NiCrGdB6 [Imm2] / DFT-r2SCAN / bulk modulus 214 GPa
KSbS2 [C2/c] / vdW-DF-cx / formation energy -0.78 eV per atom
Y4PdGa12 [Im-3m] / DFT-r2SCAN / density 6.83 g/cm³ / energy above competing phases -2 meV/atom / cohesive energy 3.86 eV/atom / states at Fermi level 0.19 per eV per atom
Ca3N2H4 [R-3m] / r²SCAN+rVV10, averaged at 300 K / mean hole mass 1.10 mₑ
ZnO [F-43m], +3% biaxial strain in the (111) plane / DFT (LDA) / volume 11.9 Å³ per atom [measured: unstrained ZnO (P63mc): volume = 11.90 Å³/atom (298 K, diffraction)]
AlSeI [P2_1/m] / r²SCAN+rVV10 / net magnetic moment 0.00 μB per atom
Sc7P3 [P6_3mc] / DFT-r2SCAN / volume 19.8 Å³ per atom
Na2FeInO4 [Pmm2] / DFT-r2SCAN / volume 14.4 Å³ per atom